Simulation summary

* UNi2Ge2 [I4/mmm]: r²SCAN density 10.3 g/cm³
* FeMnNi₅Pd [P4/mmm, no. 123]: GGA-PBEsol density 9.352 g/cm³, mean distance to the nearest neighbour 2.497 Å, lattice constant a 3.578 Å, lattice constant c 7.083 Å, mean distance from the Pd site to its 12 nearest neighbours 2.543 Å
* amorphous silicon yttrium oxynitride (Y/(Si+Y) = 0.39, N/(N+O) = 0.2): r2SCAN+rVV10 (remark: a learned potential made the glass) density 3.70 g/cm³
* CMgS₂Tm₂ [P3̄m1, no. 164]: r2SCAN+rVV10 density 6.89 g/cm³
* Zr2TiN2 [C2/m]: r²SCAN density 6.36 g/cm³, energy above competing phases 9 meV/atom, cohesive energy 6.77 eV/atom, states at Fermi level 0.35 per eV per atom
* Al2VO5 [Cmcm]: r2SCAN+U density 3.82 g/cm³, energy above competing phases 41 meV/atom
* amorphous Si58Y37Ti5 oxide: a learned potential density 3.420 g/cm³, number density 71.927 atoms/nm³, mean coordination of the cations 4.997
* Ag₁₁AlF₃₉Fe₃Mg₁₁O₃ [R3, no. 146]: r²SCAN density 4.94 g/cm³, energy above competing phases 32 meV/atom, cohesive energy 4.35 eV/atom
* amorphous Ge₀.₂₇As₀.₃₁Te₀.₄₂: r2SCAN+rVV10 (remark: a learned potential made the glass) density 5.23 g/cm³
* glaserite-type NaO₈Rb₃Ru₂: r²SCAN density 4.03 g/cm³, energy above competing phases 2 meV/atom, cohesive energy 4.22 eV/atom
* Ta3Nb4Ir6 [R-3m]: r²SCAN density 16.03 g/cm³, mean distance to the nearest neighbour 2.643 Å, lattice constant a 5.284 Å, lattice constant c 26.58 Å, mean distance from the Ir site to its 12 nearest neighbours 2.802 Å
* magnesium metavanadate (MgV₂O₆) [C2/m, no. 12]: GGA-PBEsol density 3.116 g/cm³, mean distance to the nearest neighbour 1.737 Å, lattice constant a 9.873 Å, lattice constant b 3.460 Å, lattice constant c 7.001 Å, β of the conventional cell 98.07 ° [experiment: a = 9.279, b = 3.502, c = 6.731 Å (powder, X-ray diffraction, on the paper's own axes)]
* O₇Pa₂Sr₂ [Imma, no. 74]: r²SCAN density 6.83 g/cm³, cohesive energy 6.97 eV/atom
* CsCuKO₄P [P2₁2₁2₁, no. 19]: r²SCAN density 4.02 g/cm³, energy above competing phases 53 meV/atom, cohesive energy 4.54 eV/atom
* Fe₀.₇₄Zr₀.₁₃Co₀.₀₆Si₀.₀₇ glass: r²SCAN (remark: a learned potential made the glass) density 7.349 g/cm³, mean coordination 12.55, mean bond length 2.657 Å, formation energy -0.008 eV/atom
* GaHg₁₂ [Im3̄, no. 204]: r²SCAN density 12.20 g/cm³, cohesive energy 0.62 eV/atom, states at Fermi level 0.23 per eV per atom
* Ga₂O₆U [P3̄1m, no. 162]: r2SCAN+U density 7.83 g/cm³, energy above competing phases 37 meV/atom
* BiPtS₃ [C2/m, no. 12]: r2SCAN+rVV10 density 6.99 g/cm³, energy above competing phases 127 meV/atom, cohesive energy 3.92 eV/atom
* amorphous Al₀.₅₁Ti₀.₄₉O₁.₇₅: r2SCAN+rVV10 (remark: a learned potential made the glass) density 3.58 g/cm³
* Ru16O45(NO3) [P321], no spin: r²SCAN density 5.83 g/cm³, cohesive energy 4.52 eV/atom, states at Fermi level 0.458 per eV per atom
* Sc12Co6Te [Im-3]: r²SCAN density 4.65 g/cm³, energy above competing phases 53 meV/atom, cohesive energy 4.44 eV/atom, states at Fermi level 0.58 per eV per atom
* Cs₂La₂O₁₀Ti₃ [P2₁/c, no. 14]: r²SCAN density 5.67 g/cm³, cohesive energy 6.33 eV/atom
* rock-salt TiN [Fm-3m]: r2SCAN+rVV10 density 5.45 g/cm³, energy above competing phases -73 meV/atom, cohesive energy 6.88 eV/atom, states at Fermi level 0.40 per eV per atom [experiment: density 5.4 g/cm³ (cubic, 293 K), cohesive energy 6.6 eV per atom (NaCl type)]
* amorphous Zn₀.₅₆In₀.₄₄Ox: r2SCAN+rVV10 (remark: a learned potential made the glass) density 6.23 g/cm³
* amorphous Ta₀.₃₉Nb₀.₃₁Hf₀.₁₈Ge₀.₁₂O₂.₃₅: r2SCAN+rVV10 (remark: a learned potential made the glass) density 6.24 g/cm³
* germanium oxide (GeO₂) [Fddd, no. 70]: r²SCAN density 5.575 g/cm³, mean distance to the nearest neighbour 1.876 Å, mean distance from Ge to its 6 nearest neighbours 1.889 Å [experiment: GeO2 (tetragonal, P42/mnm): density 6.3 g/cm³]
* FeNbPd₆ [P4/mmm, no. 123]: r²SCAN density 11 g/cm³
* Co₀.₄₂Fe₀.₂₇Ta₀.₁₈Ni₀.₁₃ glass: r²SCAN (remark: a learned potential made the glass) density 10.735 g/cm³, mean coordination 12.56, mean bond length 2.606 Å, formation energy 0.041 eV/atom
* AlP [I4mm]: r²SCAN density 2.742 g/cm³, mean distance to the nearest neighbour 2.373 Å, lattice constant a 3.428 Å, lattice constant c 5.973 Å, mean distance from the Al site to its 5 nearest neighbours 2.475 Å [experiment: AlP (sphalerite, F-43m): density 2.36 g/cm³ (X-ray density)]
* CdGaAsSe [R3m]: r²SCAN density 5.470 g/cm³, mean distance to the nearest neighbour 2.503 Å, lattice constant a 4.116 Å, lattice constant c 20.86 Å, mean distance from the Se site to its 4 nearest neighbours 2.593 Å
* NbW3 [R-3m]: r²SCAN density 16.37 g/cm³, energy above competing phases 8 meV/atom, cohesive energy 7.64 eV/atom, states at Fermi level 0.41 per eV per atom
* BeFeY [Pnma, no. 62], spin-restricted: r²SCAN density 5.49 g/cm³, cohesive energy 3.89 eV/atom, states at Fermi level 1.15 per eV per atom